| crystal | space group | case | functional | result |
|---|---|---|---|---|
| Cu2AuZn5 | Fmmm | - | r2SCAN | minimum copper–zinc bond distance d_min 2.57 Å; minimum Zn–Zn interatomic distance 2.60 Å; minimum gold–zinc bond distance d_min 2.70 Å |
| AlCrO₆Pd | P4₂nm, No. 102 | - | r2SCAN | magnitude of the Cr quadrupole coupling constant 28.7 MHz; highest Cr NQR frequency 14.8 MHz |
| In4GaSn | C2/m | - | r2SCAN | perceptual lightness L* 93; a* 0.00; CIELAB yellow-blue coordinate b* 0.00; CIELAB chroma C* 0.00 |
| Cu8SeS5 | F-43m | - | r2SCAN | mean Bader charge on copper atoms 0.60 e; mean Bader charge on selenium atoms -0.68 e; mean Bader charge on sulfur atoms -0.82 e |
| ordered Sn₀.₂₅Si₀.₂₅Ge₀.₅ | Pmm2, No. 25 | substitutional phosphorus impurity at the germanium site (P_Ge) (site 3 of 6), site fraction 1/16 | r2SCAN | lattice constant a 4.154 Å; b 8.237 Å; c-axis length 11.61 Å; average bond length at the dopant site (4 nearest neighbors) 2.540 Å; ΔV_atom/V_atom -0.141 % |
| CaGaLuO₄ | Pnma, No. 62 | - | a hybrid's calculation of manganese's light (HSE06 ΔSCF on r2SCAN+U's structure, scaled to measurement) | Mn²⁺ emission energy 1.71 eV |
| NiSnTe₂ | R3̄m, No. 166 | - | MACE-MPA-0 (machine-learned potential) | lowest Γ-point phonon frequency excluding acoustic modes (imaginary reported as negative) 57.46 cm⁻¹ |
| AuCaZn | Pnma, No. 62 | - | r2SCAN | 44 component of the elastic stiffness tensor in Voigt notation 30.7 GPa; 55 component of the elastic stiffness tensor in Voigt notation 18.9 GPa; 66 component of the elastic stiffness tensor in Voigt notation 16.4 GPa |